DFT results

| Formula | Symmetry | System | Method | Remark | Result | experiment |
|---|---|---|---|---|---|---|
| La2CuAl2 | C2/m | - | r2SCAN | - | hyperbolic spectral bandwidth Δ(ħω) 0.00 eV; mean imaginary part of the interband dielectric function from 800 to 2500 nm 41 | - |
| rhombohedral LaPd$_4$Ga$_2$Al | R$\bar{3}$m | - | r2SCAN | - | magnitude of the Ga quadrupole coupling constant 20.2 MHz; Ga NQR frequency ν$_{NQR}$ (highest line) 10.1 MHz; EFG tensor eigenvalue V$_{zz}$ for Al 0.27 ×10²¹ V/m²; η$_Q$(Al) 0.00; magnitude of the Al quadrupole coupling constant 0.953 MHz; Al NQR frequency ν$_{NQR}$ (highest line) 0.286 MHz | - |
| YAlTe2 | Pm | - | r2SCAN+rVV10 | - | mean onsite force constant of the yttrium atoms 100 N/m; mean onsite force constant of the aluminum atoms 82 N/m; mean onsite force constant of the tellurium atoms 96 N/m | - |
| P4/mmm MnIr(112) on Pa-3 MgSe2(110) | - | - | r2SCAN+rVV10 | - | closest atomic contact across the interface 2.47 angstrom; interface dipole barrier -0.688 eV | - |
| KLiHgTe2 | I-4m2 | - | HSE06 | - | calculated band gap E$_g$ 1.3 eV | - |
| BiSc(BO3)2 | R-3 | Be on B's site | r2SCAN, against HSE06's band edges | - | donor level below the CBM 4.70 eV; beryllium acceptor binding energy relative to the top of the valence band 0.44 eV; ionization energy of the deepest defect level, measured from the nearer band edge 0.44 eV | - |
| monoclinic silicon(IV) oxide | P2$_1$/c | electrons as charge carriers | r2SCAN + SOC | - | Seebeck coefficient α for a doping density of 1e+18/cm³ at 600 K -503 μV/K; Seebeck coefficient α for a doping density of 1e+19/cm³ at 600 K -307 μV/K; Seebeck coefficient α for a doping density of 1e+20/cm³ at 600 K -131 μV/K | - |
| orthorhombic Cr$_4$N | Cmmm | - | HISS | doubtful: it relaxed to a cell whose proportions differ from the given one's by over 8% | frequency of the lowest Γ-point optical mode (negative values denote imaginary frequencies) -113.0 cm⁻¹ | - |
| monoclinic La$_2$FeInO$_6$ | P2$_1$/c | - | r2SCAN+U shifted to the HSE06 gap | - | static refractive index n(0) 2.12; electronic dielectric constant 4.48; refractive index at 589 nm 2.17; long-wavelength birefringence 0.030; birefringence value (Δn) at λ = 589 nm 0.034; V-number 26 | - |
| ZrRu3C | Pm-3m | - | LAK | - | average volume per atom 14 Å³ per atom | - |
| Ga3SbSeS2 | Cm | - | r2SCAN+rVV10 | - | bulk modulus K 53 GPa | - |
| orthorhombic BaAu$_3$Ga$_2$ | Cmcm | - | r2SCAN | - | free-carrier plasma energy without interband screening 3.61 eV; smallest principal value of unscreened ħω_p 2.87 eV; lowest plasmon excitation energy 9.68 eV; −ε$_1$/ε$_2$ at 633 nm 0.17; absorptance averaged over the solar spectrum in the opaque limit 39 %; visible light transmission (VLT) through a 10 nm film 27 % | - |
| pyroxene CaZnGe$_2$O$_6$ | - | vanadium substitutional on Zn | r2SCAN with HSE06 band edges | further charges may be stable | (+2/+3) triple donor level above the valence band 0.72 eV; (+2/+3) triple donor level below the conduction band 3.78 eV; (+1/+2) double donor level above the valence band 1.91 eV; (+1/+2) double donor level below the conduction band 2.59 eV; (0/+1) donor level above the valence band 3.82 eV; donor ionization energy (0/+1) 0.68 eV | - |
| cubic diindium trioxide | - | N interstitial | DD-RSH-CAM | further charges may be stable | (+2/+3) triple donor level above the valence band 1.78 eV; (+2/+3) triple donor level below the conduction band 1.91 eV; (+1/+2) double donor level above the valence band 2.67 eV; (+1/+2) double donor level below the conduction band 1.02 eV; (0/+1) donor level above the valence band 3.14 eV; donor ionization energy (0/+1) 0.56 eV | - |
| orthorhombic La$_2$Ni$_9$Al$_{16}$ | Immm | - | r2SCAN | - | colour parameter L* 76; CIELAB a* 1; CIELAB b* (+ yellow, − blue) 0.00; C* value in CIELAB color space 1 | - |
| NaAsS2 | P21/c | on the r2SCAN structure | mBJ | - | calculated direct band gap 1.85 eV | band gap = 2.23 eV |
| tetragonal Rh$_5$Pt$_2$(101) surface | I4/mmm | thickness t = 8.0 Å | SOGGA | - | average DOS within approximately ±0.2 eV of the Fermi level 1.755 states/eV per atom | - |
| tetragonal Mn$_2$FeAl | P4/mmm | - | PBEsol | - | mass per unit volume 6.921 g cm⁻³; average nearest-neighbour interatomic distance 2.474 angstrom; cell length a 3.884 angstrom; cell parameter along the c axis 3.065 angstrom; avg. NN distance at the Al site (12 neighbors) 2.565 angstrom | - |
| tetragonal La$_8$RuRh$_5$ | I$\bar{4}$ | - | r2SCAN | - | Fermi-level DOS projected onto La 5d orbitals (per eV per La atom) 0.51; Fermi-level DOS projected onto La 4f orbitals (per eV per La atom) 0.047; Fermi-level DOS projected onto Ru 4d orbitals (per eV per Ru atom) 0.23; Fermi-level DOS projected onto Rh 4d orbitals (per eV per Rh atom) 0.13 | - |
| monoclinic Li$_4$NiRhO$_6$ | C2 | - | HSE06 | - | calculated band gap E$_g$ 1.3 eV | - |
| monoclinic Ba$_2$SrCaTe$_4$ | P2/m | T = 600 K | r2SCAN+rVV10 | - | cubic force at classical thermal amplitudes (% of harmonic) 28; 100 × τ$_{4ph}$⁻¹/τ$_{total}$⁻¹ for heat-carrying modes 18; wave-like tunneling share of κ$_L$ in percent 9 | - |
| Sc3Ni2Ga | P4/mmm | - | r2SCAN | - | average DOS within approximately ±0.2 eV of the Fermi level 0.611 states/eV per atom; ħω_p (directional average) 5.020 eV; ω$_p$ (basal plane) 5.368 eV; Drude plasma energy ħω_p along the c axis 4.239 eV; ρ × λ (directional average) 10.39 10⁻¹⁶ Ω m²; basal-plane resistivity scaling figure of merit (ρ$_{0λ}$) 9.242 10⁻¹⁶ Ω m² | - |
| triclinic MnSeO$_4$·5H$_2$O | P$\bar{1}$ | - | r2SCAN+U+rVV10 | - | elastic modulus c$_{44}$ 12.3 GPa; elastic modulus c$_{55}$ 18.6 GPa; elastic modulus c$_{66}$ 17.3 GPa; elastic modulus c$_{14}$ -0.7 GPa; elastic modulus c$_{15}$ -1.1 GPa; elastic modulus c$_{16}$ 1.3 GPa | - |
| hexagonal Pr$_3$TiSb$_5$ | P6$_3$/mcm | - | r2SCAN+rVV10 | - | average QTAIM atomic volume of Pr 21.6 Å^3; average QTAIM atomic volume of Ti 12.1 Å^3; average QTAIM atomic volume of Sb 33.2 Å^3 | - |